Calculations on hexagonal Ti2Bi2S5 (space group P-6m2, #187) with r2SCAN+D4 yield a volumetric mass density of 5.73 g/cc, a formation energy with respect to competing phases of 108 meV/atom and a total density of states (TDOS) at EF of 0.53 per eV per atom. With DFT (r2SCAN), we obtain for La3CuGaS7 (space group P63) a magnetic moment of 0.00 μB per atom. With DFT (r2SCAN), we obtain for rhombohedral YAlB2O6 (space group R-3, #148) a volumetric mass density of 3.98 g/cc, a formation energy with respect to competing phases of 17 meV/atom and an E_coh of 6.88 eV/atom. Calculations on GaAs grown at 900 °C (anion share 0.6) with Be at a doping level of 10^20.58 cm⁻³ with HSE (33% exact exchange) defect energies in mass action yield a log10 of the solubility limit in cm⁻³ of 20.12. With DFT (r2SCAN), we obtain for CsK2As7 (space group Cc) a magnetic moment of 0.00 μB per atom. With DFT (PBE), we obtain for rhombohedral CdMgSe2 (space group R3m, #160) a calculated minimum direct band gap of 1.266 eV. With MACE-MPA-0+D3(BJ) (machine-learned potential), we obtain for a sheet of CdI2-type MgI2 (space group P-3m1) (2 layers) a cleavage energy Ecl of 0.22 J m⁻². With DFT (PBE), we obtain for CaZn3O4 (space group P-43m) a formation energy of -1.75 eV/atom. With r2SCAN+rVV10, we obtain for a 2D sheet of rhombohedral carbon (C) (space group R-3m, #166) (1-layer-thick film) a cleavage energy Ecl of 0.32 J m⁻². Calculations on orthorhombic SrLi4N2 (space group Pmmm, #47) with DFT (r2SCAN) yield a zero-field quadrupolar resonance frequency ν_NQR for Li-7 of 0.392 MHz and a ⁷Li quadrupolar coupling constant of 0.784 MHz. Calculations on trigonal Ca6Na2O7 (space group P-3m1, #164) with DFT (r2SCAN) yield a volumetric mass density of 3.00 g/cc, a formation energy with respect to competing phases of 45 meV/atom and an E_coh of 5.10 eV/atom. Calculations on Mg3Ni2Sb (space group Fd-3m) with DFT (r2SCAN) yield a V/N of 16.9 Å³ per atom. With DFT (PBE), we obtain for L10 iron palladium a maximum local magnetic moment of 3.00 Bohr magnetons, a volume magnetization μ0M of 1.38 T, an absolute DOS spin polarization at EF of 60 % and an energy change from FM to the most stable non-FM ordering of 79 meV per magnetic atom. When it is measured, the ordered moment is 3.01 μB (for Fe, extrapolated from room temperature to 0 K, by neutron diffraction). When FePd (L1_0, P4/mmm) is measured, the saturation magnetisation is 1.382 T (298 K). With DFT-LDA, we obtain for gallium arsenide (GaAs) (+2.4% [110] uniaxial strain, lateral dimensions fixed) a min. optical phonon freq. at Γ (imag. as negative) of 260.1 cm^-1. Calculations on hexagonal chromium nitride (CrN) (space group P63/mmc, #194) with DFT (PBE) yield a shear modulus μ of 231 GPa and a Young's modulus of elasticity of 540 GPa. In the lab, CrN (Fm-3m) shows a Young's modulus of 400 GPa (298 K). With DFT (PBE), we obtain for CrF2 (space group C2/m) a maximum local magnetic moment of 2.97 Bohr magnetons and a volume magnetization μ0M of 0.94 T. In the lab, CrF2 (distorted rutile, P21/c) shows an ordered moment of 3.96 μB (for Cr). With vdW-DF3-opt2, we obtain for rhombohedral Pb2ZnB2O6 (space group R-3, #148) a volumetric mass density of 6.30 g/cc and a formation energy with respect to competing phases of 54 meV/atom. Calculations on cubic BiFeV (space group F-43m, #216) with DFT (PBEsol) yield a min. optical phonon freq. at Γ (imag. as negative) of 193.2 cm^-1 and a birefringence n∥ − n⊥ relative to the optic axis of 0.000. Calculations on orthorhombic Os2YB3 (space group Cmcm, #63) with DFT (r2SCAN) yield a magnetic moment of 0.00 μB per atom. With DFT (r2SCAN), we obtain for cubic TaAgBa2O6 (space group Fm-3m, #225) a volumetric mass density of 7.70 g/cc, a formation energy with respect to competing phases of 59 meV/atom and an E_coh of 5.65 eV/atom. With hybrid DFT (HSE06), we obtain for orthorhombic platinum dioxide (PtO2) (space group Pnma, #62) a calculated smallest valence-to-conduction band separation at the same k-point of 2.48 eV. With PBEsol, harmonic, we obtain for BaAg4Te3 (space group P4/mmm) (element: Ba) a lowest non-acoustic phonon frequency at Γ using the PBEsol functional (negative values denote imaginary modes) of 23 cm^-1, a highest Γ-point phonon frequency without LO-TO splitting (PBEsol) of 139 cm^-1, a lowest phonon frequency at cell-doubling q-points (PBEsol, negative if imaginary) of -11 cm^-1, a PBEsol frequency of the most unstable phonon mode (negative, or 0 if no mode is unstable) of -11 cm^-1 and a maximum lattice vibrational frequency at the PBEsol level of 143 cm^-1. Calculations on tetragonal Al3PAs2 (space group I-4m2, #119) with DFT-LDA yield an elastic stiffness coefficient c13 of 60.69 GPa, an elastic stiffness coefficient c33 of 118.3 GPa, an elastic stiffness coefficient c44 of 56.00 GPa, a ν_VRH of 0.272, an empirical-model Hv of 6.532 GPa and an isotropic aggregate VP of 6.408 km/s. With r2SCAN+rVV10, averaged at 300 K, we obtain for CuI (space group Cmcm) a ⟨mh*⟩ of 0.53 m0. When CuI (F-43m) is measured, the hole mass is 1.4 m_e (from emission band temperature shift, exciton-electron collision emission).